Reported measurements

formula	unit-cell volume (measured) [Å³]
CoRh2O4 (spinel, Fd-3m, 56 atoms per cell, quenched from 1073 K, X-ray diffraction)	614
Ba3Tm4O9 (R3, hexagonal axes, 48 atoms per cell, X-ray diffraction)	793
Sn4P3 (R-3m, hexagonal axes, Z = 3, single crystal, 295 K, single-crystal X-ray diffraction)	483
BaAl9Fe2 (P6/mmm, Z = 1, single crystal, 295 K, single-crystal XRD)	219
ThPt (Cmcm, 8 atoms per cell)	193
ErCo12B6 (SrNi12B6 type, R-3m, hexagonal axes, 57 atoms per cell, 298 K)	573
H5C5NCl2 (P21/m, Z = 2, 173 K, diffraction)	314
Mg2P2O7 (P21/c, 44 atoms per cell, 296 K, diffraction)	476
LuRh3B (Pm-3m, 5 atoms per cell, powder)	70
Nb3In (A15, Pm-3n, Z = 2)	149
YbC2 (I4/mmm, Z = 2, diffraction)	81
As (α (A7), R-3m, 6 atoms per cell, hexagonal axes)	129
NaNbO3 (P2221, Z = 8, diffraction)	476
Mn5Ge3 (P63/mcm, 16 atoms per cell, polycrystal)	224
MgNi3C (Pm-3m, 5 atoms per cell, powder)	55
ZnGa2Se4 (defect chalcopyrite, I-4, 14 atoms per cell, 298 K, structure assignment uncertain)	332
Tl4Sn5Sb8Se24 (C2/m, 82 atoms per cell, 293 K, diffraction)	2250
Ba2NaOsO6 (Fm-3m, 40 atoms per cell, 10 K, time-of-flight neutron powder diffraction)	563
Gd8CrTe13Cl (Cmc21, 92 atoms per cell, 153 K, diffraction)	2630
SnP (hexagonal, P-3m1, Z = 2)	101
LuPdBi (half-Heusler (MgAgAs type), F-43m, 12 atoms per cell, single crystal, X-ray diffraction)	284
Cs5Ti6AgSe27 (P31c, Z = 2, 153 K, diffraction)	2220
C2H7O3N7 (Fdd2, 304 atoms per cell, 293 K, diffraction)	3130
KCeS2 (alpha-NaFeO2 type delafossite, R-3m, hexagonal axes, 12 atoms per cell, single crystal, 100 K, hexagonal setting, single-crystal X-ray diffraction)	337